DFT results

[DFT (r2SCAN)] Al2Cu3Y [Cmcm, No. 63], Lu on the Y site, sublattice concentration 1/4: unit-cell edge length a = 9.445 Å, cell length b = 7.766 Å, unit-cell edge length c = 5.240 Å, mean distance between the dopant and its 19 nearest neighbours = 3.248 Å, relative variation of the volume per atom = -1.588 %
[DFT (r2SCAN)] TiVC2 [R-3m]: unit-cell edge length a = 2.988 Å, unit-cell edge length c = 14.69 Å, density = 5.387 g/cm^3, avg. NN distance rNN = 2.103 Å
[DFT (r2SCAN)] Cu2ZnGeS2Te2 [Fmm2], Bi substituting for Ge, 1 in 4: unit-cell edge length a = 8.040 Å, cell length b = 8.094 Å, unit-cell edge length c = 11.44 Å, mean distance between the dopant and its 4 nearest neighbours = 2.819 Å, relative variation of the volume per atom = 2.752 %
[r2SCAN+rVV10] S4Se2SnW2 [P1, No. 1]: unit-cell edge length a = 3.330 Å, cell length b = 6.569 Å, unit-cell edge length c = 9.100 Å
[DFT (r2SCAN)] AlCoPtTi [F222, No. 22]: unit-cell edge length a = 5.556 Å, cell length b = 5.558 Å, unit-cell edge length c = 7.026 Å, density = 10.07 g/cm^3, avg. NN distance rNN = 2.635 Å, average distance between Co and its 12 nearest neighbours = 2.683 Å
[DFT (r2SCAN)] In3Al3P4As2 [P3m1], N substituting for P (site 4 of 4), 1 in 12: unit-cell edge length a = 4.029 Å, unit-cell edge length c = 19.77 Å, mean distance between the dopant and its 4 nearest neighbours = 2.153 Å, relative variation of the volume per atom = -2.929 %
[DFT (r2SCAN)] Ba4C2CuNaO10 [I-42m, No. 121], P = 3 GPa: unit-cell edge length a = 5.760 Å, unit-cell edge length c = 15.22 Å, density = 5.391 g/cm^3, avg. NN distance rNN = 1.803 Å, shortest bond length from O to its first coordination sphere = 1.283 Å, d_max from O to its first coordination shell = 1.826 Å
[DFT (r2SCAN)] Sr2CuO3 (distrontium copper trioxide) [Immm, No. 71]: unit-cell edge length a = 3.510 Å, cell length b = 3.929 Å, unit-cell edge length c = 12.59 Å, density = 5.487 g/cm^3, avg. NN distance rNN = 2.133 Å, shortest bond length from Cu to its first coordination sphere = 1.939 Å [expt.: a = 3.496 Å (X-ray powder diffraction, on the paper's own axes)]
[r2SCAN+D4] scheelite strontium tungsten oxide [I4_1/a, No. 88]: unit-cell edge length a = 5.424 Å, unit-cell edge length c = 11.892 Å [expt.: a = 5.4, c = 11.9 Å (tetragonal)]
[DFT (r2SCAN)] VMoGe4 [C2/m]: unit-cell edge length a = 8.828 Å, cell length b = 3.292 Å, unit-cell edge length c = 6.570 Å, density = 8.197 g/cm^3, avg. NN distance rNN = 2.654 Å, conventional unit cell angle β = 111.8 °
[DFT (r2SCAN)] AgAs2In3Te2 [P-4m2, No. 115]: unit-cell edge length a = 4.414 Å, unit-cell edge length c = 12.80 Å, density = 5.706 g/cm^3, avg. NN distance rNN = 2.705 Å
[revPBE+D3] B20 iron monogermanide [P2_13, No. 198]: unit-cell edge length a = 4.591 Å [expt.: a = 4.7 Å (B20)]
[B3LYP] Li(H2SeO3)(HSeO3) (lithium trihydrogen selenite) [Pc, No. 7] (remark: it relaxed far from the starting structure): unit-cell edge length a = 5.551 Å, cell length b = 8.949 Å, unit-cell edge length c = 7.224 Å, lattice parameter β = 123.39 °
[DFT (r2SCAN)] Mo14NbTi [Cmmm, No. 65], -1.5% uniaxial deformation along [001]: unit-cell edge length a = 6.346 Å, cell length b = 9.019 Å, unit-cell edge length c = 8.794 Å, density = 9.792 g/cm^3, avg. NN distance rNN = 2.703 Å, shortest bond length from Ti to its first coordination sphere = 2.740 Å
[DFT (r2SCAN)] BCTi4 [Imma, No. 74], P = 8 GPa: unit-cell edge length a = 6.029 Å, cell length b = 6.114 Å, unit-cell edge length c = 8.612 Å, density = 4.484 g/cm^3, avg. NN distance rNN = 2.104 Å, shortest bond length from Ti to its first coordination sphere = 2.096 Å
[r2SCAN+D3(BJ)] Cl2GeY2 [C2/m, No. 12]: unit-cell edge length a = 7.042 Å, cell length b = 4.069 Å, unit-cell edge length c = 9.150 Å, density = 4.070 g/cm^3, avg. NN distance rNN = 2.819 Å, average distance between Cl and its 3 nearest neighbours = 2.813 Å
[DFT (r2SCAN)] ordered Cd0.2Hg0.8S0.4Se0.6 [Imm2, No. 44]: unit-cell edge length a = 4.303 Å, cell length b = 4.304 Å, unit-cell edge length c = 30.21 Å, density = 7.218 g/cm^3, avg. NN distance rNN = 2.618 Å, minimum nearest-neighbour distance = 2.579 Å
[DFT-PBEsol] UPSe [P4/nmm]: unit-cell edge length a = 3.822 Å, unit-cell edge length c = 8.090 Å, density = 9.779 g/cm^3, avg. NN distance rNN = 2.790 Å [expt.: a = 3.951, c = 8.185 Å (X-ray powder diffraction)]
[DFT (r2SCAN)] ordered K3Zn0.5Cd0.5H5 [I-42m, No. 121], biaxially strained by -2% in the (001) plane: unit-cell edge length a = 7.377 Å, unit-cell edge length c = 11.57 Å, density = 2.228 g/cm^3, avg. NN distance rNN = 2.165 Å, shortest bond length from H to its first coordination sphere = 1.650 Å, d_max from H to its first coordination shell = 2.892 Å
[DFT-PBEsol] SSe2Te3Zn6 [Pm, No. 6]: unit-cell edge length a = 7.107 Å, cell length b = 4.115 Å, unit-cell edge length c = 10.04 Å, density = 5.458 g/cm^3, avg. NN distance rNN = 2.450 Å, conventional unit cell angle β = 90.27 °
[DFT (r2SCAN)] ordered Hf0.5Zr0.5Ga [C2, No. 5], biaxially strained by -4.5% in the (100) plane: unit-cell edge length a = 20.87 Å, cell length b = 5.198 Å, unit-cell edge length c = 5.198 Å, density = 9.641 g/cm^3, avg. NN distance rNN = 2.572 Å, shortest bond length from Hf to its first coordination sphere = 2.716 Å
[r2SCAN+D3(BJ)] 1T-VTe2 [P-3m1], -1.5% biaxial strain in the (0001) plane: unit-cell edge length a = 3.642 Å, unit-cell edge length c = 6.659 Å, density = 6.646 g/cm^3, avg. NN distance rNN = 2.703 Å, shortest bond length from Te to its first coordination sphere = 2.703 Å, d_max from Te to its first coordination shell = 2.703 Å [expt.: unstrained VTe2 (CdI2 type, P-3m1): a = 3.689, c = 6.405 Å]
[r2SCAN+D4] LiCuVO4 (lithium copper vanadate) [Imma, No. 74]: unit-cell edge length a = 5.630 Å, cell length b = 5.728 Å, unit-cell edge length c = 8.695 Å [expt.: a = 5.645, b = 5.8, c = 8.747 Å (X-ray diffraction, on the paper's own axes)]
[DFT (r2SCAN)] CaC2-type lutetium dicarbide: unit-cell edge length a = 3.586 Å, unit-cell edge length c = 6.042 Å [expt.: a = 3.563, c = 5.964 Å (diffraction)]
[DFT (r2SCAN)] AsO8SbScY [I-4m2, No. 119]: unit-cell edge length a = 6.949 Å, unit-cell edge length c = 6.482 Å, density = 4.865 g/cm^3, avg. NN distance rNN = 1.848 Å
[r2SCAN+D3(BJ)] BSe2Ta2 [R-3m, No. 166]: unit-cell edge length a = 3.371 Å, unit-cell edge length c = 26.97 Å, density = 9.957 g/cm^3, avg. NN distance rNN = 2.419 Å
[DFT (r2SCAN)] Bi2O2Se (bismuth oxyselenide) [I4/mmm, No. 139]: unit-cell edge length a = 3.896 Å, unit-cell edge length c = 12.29 Å, density = 9.415 g/cm^3, avg. NN distance rNN = 2.516 Å, shortest bond length from O to its first coordination sphere = 2.321 Å, d_max from O to its first coordination shell = 2.321 Å [expt.: a = 3.88, c = 12.16 Å (tetragonal layered)]
[DFT (r2SCAN)] Ge4Ir [P3_121, No. 152], Bi on the Ge site (site 2 of 3), sublattice concentration 1/24: unit-cell edge length a = 6.282 Å, unit-cell edge length c = 7.851 Å, mean distance between the dopant and its 4 nearest neighbours = 2.764 Å, relative variation of the volume per atom = 2.343 %
[hybrid DFT (HSE06)] ordered Al0.5In0.5GaS2Se [P1, No. 1], +0.8% uniaxial deformation along [010]: unit-cell edge length a = 6.675 Å, cell length b = 6.738 Å, unit-cell edge length c = 6.761 Å, density = 3.845 g/cm^3, avg. NN distance rNN = 2.329 Å, shortest bond length from Se to its first coordination sphere = 2.320 Å
[DFT (r2SCAN)] Al4CeGa2Ir [P4/mmm, No. 123], P = 3 GPa: unit-cell edge length a = 4.184 Å, unit-cell edge length c = 8.125 Å, density = 6.768 g/cm^3, avg. NN distance rNN = 2.547 Å, shortest bond length from Ce to its first coordination sphere = 3.184 Å, d_max from Ce to its first coordination shell = 3.415 Å
[DFT (r2SCAN)] Pd3S [Cmcm, No. 63], biaxially strained by +2% in the (010) plane: unit-cell edge length a = 7.506 Å, cell length b = 5.257 Å, unit-cell edge length c = 6.535 Å, density = 9.050 g/cm^3, avg. NN distance rNN = 2.318 Å, shortest bond length from Pd to its first coordination sphere = 2.298 Å [expt.: unstrained Pd3S (Ama2): density 9.58 g/cm³ (single crystal)]
[r2SCAN+D4] alpha-niobium(IV) oxide: unit-cell edge length a = 13.700 Å, unit-cell edge length c = 5.982 Å [expt.: a = 13.71, c = 5.985 Å (tetragonal, superstructure cell of rutile type)]